Computed values

According to r²SCAN+U+rVV10, C₂H₁₄Mn₂N₂O₁₀P₂ (space group P1, No. 1) has an incompressibility of 55 GPa.
At the DFT (PBEsol) level, AcCuF₆ (space group R3̄m, No. 166) shows an incompressibility of 106 GPa.
According to r²SCAN+U, NiMo₂O₆ (space group Pbcn, No. 60) has an incompressibility of 182 GPa.
At the r2SCAN meta-GGA level, Sr₃IrN₃ (space group P6₃/m, No. 176) shows an incompressibility of 74 GPa.
At the DFT (PBEsol) level, Ga₅AlP₃As₃ (space group P3m1, No. 156) shows an incompressibility of 77 GPa.
At the r2SCAN meta-GGA level, CaAgPO₄ (space group Cmcm, No. 63) shows an incompressibility of 103 GPa.
At the r2SCAN meta-GGA level, zinc-blende ZnSe (space group F4̄3m, No. 216) shows an incompressibility of 65 GPa. Measurements on it find a bulk modulus of 62 GPa (zincblende, ultrasonic).
According to r2SCAN meta-GGA, TbCr₂Si₂C (space group P4/mmm, No. 123) has an incompressibility of 156 GPa.
According to r2SCAN meta-GGA, DyNiGe₂ (space group Cmcm, No. 63) has an incompressibility of 112 GPa.
According to r²SCAN+rVV10, 2H-MoTe2 (space group P63/mmc) has an incompressibility of 40 GPa. Experimentally, it has a bulk modulus of 39.4 GPa (by x-ray diffraction under pressure, on a powder).
At the r2SCAN meta-GGA level, SrNbON (space group P6₃mc, No. 186) shows an incompressibility of 186 GPa.
At the r2SCAN meta-GGA level, Dy₃NiGaSe₇ (space group P6₃, No. 173) shows an incompressibility of 58 GPa.
At the r2SCAN meta-GGA level, Pt₃AuZn₂ (space group P4/mmm, No. 123) shows an incompressibility of 199 GPa.
According to r2SCAN meta-GGA, V₆ZnGa (space group Amm2, No. 38) has an incompressibility of 152 GPa.
According to DFT (PBEsol), Al₆P₂As₃Sb (space group P3m1, No. 156) has an incompressibility of 72 GPa.
At the SevenNet-0+D3(BJ) (machine-learned potential) level, YNbO4 (space group F-43m) shows an incompressibility of 54 GPa.